First-principles data

DFT-r2SCAN gives Ba₂AlTeO₆ in R3̄m a volume per atom of 14.2 Å^3/atom.
r2SCAN+rVV10 gives C₁₄H₈Cl₂O₂ in P2/c a volume per atom of 10.8 Å^3/atom.
DFT-PBEsol predicts that MnRh₂Al₃ in P4/mmm has a volume per atom of 12.9 Å^3/atom.
DFT-HSE06 predicts that Cs2InCl5 in P4/mmm has a volume per atom of 37.3 Å^3/atom.
DFT-r2SCAN gives ZrAuAl in P6₃mc a volume per atom of 18.8 Å^3/atom.
DFT-r2SCAN predicts that BaSrGa₆AlIn in Imm2 (biaxial ε∥ = +1%, (010) plane) has a volume per atom of 23.2 Å^3/atom.
DFT-r2SCAN predicts that CaTa₂Ir₂ in I4/mmm has a volume per atom of 20.6 Å^3/atom.
DFT-HSE06 predicts that ordered Mo₀.₂₅W₀.₇₅ in Immm (biaxial ε∥ = -2%, (010) plane) has a volume per atom of 15.3 Å^3/atom.
EAM (force field) gives TiCo₂Al₂ in R3m (remark: doubtful: it relaxed to a cell whose proportions differ from the given one's by over 8%) a volume per atom of 14.6 Å^3/atom.
Measurements on unstrained ZrSiO4 (I41/amd) find a volume of 10.95 Å³/atom (diffraction). rigid-ion Morse (force field) gives zircon-type ZrSiO₄ (biaxial ε∥ = +1%, (110) plane) a volume per atom of 11.0 Å^3/atom.
HISS gives IrPd₅Si₃ in I4̄m2 a volume per atom of 14.9 Å^3/atom.
r2SCAN+rVV10 gives LaAg₃Sb₂S₆ in R3 a volume per atom of 27.2 Å^3/atom.
DFT-r2SCAN predicts that rock-salt calcium selenide in Fm3̄m has a volume per atom of 26.1 Å^3/atom.
DFT-PBEsol predicts that MgCu₅ in Cmmm has a volume per atom of 12.3 Å^3/atom.
r2SCAN+rVV10 gives CuAl₅Te₈ in P4̄2m a volume per atom of 30.1 Å^3/atom.
Experiment gives Ga2TeSe2 (I41md) a volume of 28.26 Å³/atom (diffraction). r2SCAN+rVV10 predicts that Ga₂TeSe₂ in Cc has a volume per atom of 27.0 Å^3/atom.
DFT-r2SCAN gives NbMnCo in Imma a volume per atom of 13.3 Å^3/atom.
r2SCAN+U gives lithium manganate(V) in Pmn2₁ a volume per atom of 10.3 Å^3/atom.
DFT-r2SCAN predicts that LaNiPdSbAs in P4/nmm has a volume per atom of 19.9 Å^3/atom.
r2SCAN+U gives a random substitutional alloy of GdTi₀.₃₇₅Al₀.₆₂₅O₃ in Pnma a volume per atom of 11.0 Å^3/atom.
DFT-PBEsol predicts that Zn₃HfTi₂N₆ in C2/m has a volume per atom of 10.1 Å^3/atom.
r2SCAN+D3(BJ) gives C₁₈H₁₂N₂S₂ in P1̄ (external pressure of 4 GPa) (remark: doubtful: the cell's symmetry or starting geometry may have kept it from a lower structure) a volume per atom of 8.7 Å^3/atom.
PBEsol+D3(BJ)+SOC predicts that NaBaAgSnSe4 in I-4 has a volume per atom of 26.6 Å^3/atom.
DFT-HSE06 gives Zn4Si3GeO12 in P-1 (at 10 GPa) a volume per atom of 8.2 Å^3/atom.
mBEEF predicts that Cd₂Fe₃Si in R3̄m has a volume per atom of 14.5 Å^3/atom.
DFT-r2SCAN predicts that Mn₆Zn₂CN in P4/mmm has a volume per atom of 12.5 Å^3/atom.
DFT-r2SCAN gives AuGa4Sb in R-3m a volume per atom of 21.9 Å^3/atom.
DFT-r2SCAN gives a random substitutional alloy of Zr₃.₇₅Sc₁.₂₅Si₃ in P6₃/mcm a volume per atom of 19.3 Å^3/atom.
DFT-PBEsol predicts that SrGaB₂O₆ in R3̄ has a volume per atom of 11.3 Å^3/atom.
DFT-HSE06 gives MgGe₂ in R3̄m a volume per atom of 20.9 Å^3/atom.
DFT-r2SCAN gives La₂RhPt₄Sn₃ in P4̄m2 a volume per atom of 21.5 Å^3/atom.
DFT-r2SCAN predicts that Rb₄Zn₆Ga₄SiBi₁₂ in I4̄3m has a volume per atom of 30.6 Å^3/atom.